K has an ionization potential of 4.34 eV. The ionization potential of the Ca atom is 6.11 eV. The ionization potential of Sc is 6.56 eV. In the gas phase, Ti has an ionization potential of 6.83 eV as a free atom.